At the r²SCAN level, Y10Si17 (Imm2) shows an E above hull of 2 meV per atom, an atomisation energy per atom of 5.18 eV/atom, a DOS at the Fermi level of 0.20 per eV per atom, a band-structure Sommerfeld coefficient γ_band of 12.7 mJ/(mol K²) and a volumetric mass density of 4.23 g/cm3.

According to r2SCAN+rVV10, RbBa4Sb3O (I4/mcm) has a S_vib at 50 K of 84.6 J/(mol K), a S_vib at 100 K of 193.5 J/(mol K), a S_vib at 200 K of 331.2 J/(mol K), a S_vib at 298 K of 417.6 J/(mol K), a S_vib at 600 K of 571.5 J/(mol K) and a S_vib at 1000 K of 685.8 J/(mol K).

At the r²SCAN level, Y4C3 (No. 220) shows a constant-volume heat capacity (Cv, 50 K) of 32.9 J/(mol K), a constant-volume heat capacity (Cv, 100 K) of 78.4 J/(mol K), a constant-volume heat capacity (Cv, 200 K) of 128.1 J/(mol K), a constant-volume heat capacity (Cv, 298 K) of 149.1 J/(mol K), a constant-volume heat capacity (Cv, 600 K) of 167.3 J/(mol K) and a constant-volume heat capacity (Cv, 1000 K) of 171.5 J/(mol K).

According to r2SCAN+rVV10, rock-salt BiHo has a S_vib at 50 K of 17.6 J/(mol K), a S_vib at 100 K of 43.0 J/(mol K), a S_vib at 200 K of 74.8 J/(mol K), a S_vib at 298 K of 94.2 J/(mol K), a S_vib at 600 K of 128.8 J/(mol K) and a S_vib at 1000 K of 154.2 J/(mol K).

According to PBEsol+DMFT, W2VC2N (No. 38) has a γ_el of 1.872 mJ/(mol K²).

According to r²SCAN, Rh4NbTi3 (No. 51) has an E above hull of 78 meV per atom, an atomisation energy per atom of 5.96 eV/atom, a DOS at the Fermi level of 0.89 per eV per atom, a band-structure Sommerfeld coefficient γ_band of 16.80 mJ/(mol K²) and a volumetric mass density of 8.93 g/cm3.

At the r2SCAN+rVV10 level, BiIn2Se4I (Pnma) shows a S_vib at 50 K of 70.4 J/(mol K), a S_vib at 100 K of 158.4 J/(mol K), a S_vib at 200 K of 278.4 J/(mol K), a S_vib at 298 K of 354.4 J/(mol K), a S_vib at 600 K of 491.2 J/(mol K) and a S_vib at 1000 K of 592.8 J/(mol K).

At the r²SCAN level, FeSi-type RhGe shows an E above hull of 66 meV per atom, an atomisation energy per atom of 5.15 eV/atom, a DOS at the Fermi level of 0.15 per eV per atom, a band-structure Sommerfeld coefficient γ_band of 0.72 mJ/(mol K²) and a volumetric mass density of 9.88 g/cm3. As measured, RhGe (P213) has a Sommerfeld coefficient of 2.9 mJ/(mol K²) (from 4 to 7 K, from the heat capacity, on a polycrystal). As measured, RhGe (orthorhombic, Pnma) has a density of 9.7 g/cm³.

At the PET-MAD, harmonic, at constant volume, on a structure that the potential relaxed and DFT didn't level, B2SeS2 (No. 15) shows a harmonic heat capacity at 298 K by a learned potential of 89.0 J/(mol K).

According to r²SCAN, Th3LaN4 (No. 65) has an E above hull of 8 meV per atom, an atomisation energy per atom of 6.82 eV/atom, a DOS at the Fermi level of 0.38 per eV per atom, a band-structure Sommerfeld coefficient γ_band of 7.12 mJ/(mol K²), a volumetric mass density of 10.53 g/cm3 and a formation enthalpy with spin-orbit coupling of -1.704 eV/atom.

At the r²SCAN level, LiYSiO4 (P21/c) shows a S_vib at 50 K of 4.2 J/(mol K), a S_vib at 100 K of 20.3 J/(mol K), a S_vib at 200 K of 65.8 J/(mol K), a S_vib at 298 K of 107.8 J/(mol K), a S_vib at 600 K of 205.8 J/(mol K) and a S_vib at 1000 K of 289.1 J/(mol K).

At the r2SCAN+rVV10, harmonic level, La5SbTe4 (No. 166) (element: Te) shows a first phonon band gap edge ratio from r2SCAN (upper/lower, 1 when there is no gap) of 1, a r2SCAN ZPE of 19.0 meV per atom, a r2SCAN vibrational entropy at 298 K of 449 J/(mol K), a centroid of the Te-projected phonon DOS calculated with r2SCAN of 108 cm-1, a mean force constant of Te (r2SCAN) of 97 N/m and an RMS displacement of Te along one axis at 0 K (r2SCAN) of 0.0385 Å.

According to r2SCAN+rVV10, Bi2Rh2Ba (No. 139) has an E above hull of 68 meV per atom, an atomisation energy per atom of 4.26 eV/atom, a DOS at the Fermi level of 0.99 per eV per atom, a band-structure Sommerfeld coefficient γ_band of 11.65 mJ/(mol K²), a volumetric mass density of 9.68 g/cm3 and a formation enthalpy with spin-orbit coupling of -0.428 eV/atom.

According to r²SCAN, In6SrBa (No. 25) has an E above hull of 96 meV per atom, an atomisation energy per atom of 2.74 eV/atom, a DOS at the Fermi level of 0.37 per eV per atom, a band-structure Sommerfeld coefficient γ_band of 6.96 mJ/(mol K²) and a volumetric mass density of 6.24 g/cm3.

According to r²SCAN, InPt2Y (No. 194) has an E above hull of 0.0 meV per atom, an atomisation energy per atom of 5.54 eV/atom, a DOS at the Fermi level of 0.56 per eV per atom, a band-structure Sommerfeld coefficient γ_band of 5.28 mJ/(mol K²), a volumetric mass density of 12.22 g/cm3 and a formation enthalpy with spin-orbit coupling of -1.039 eV/atom.

According to r²SCAN, Ni3GeSe5 (No. 10) has an E above hull of 64 meV per atom, an atomisation energy per atom of 3.67 eV/atom, a DOS at the Fermi level of 0.27 per eV per atom, a band-structure Sommerfeld coefficient γ_band of 5.85 mJ/(mol K²) and a volumetric mass density of 6.66 g/cm3.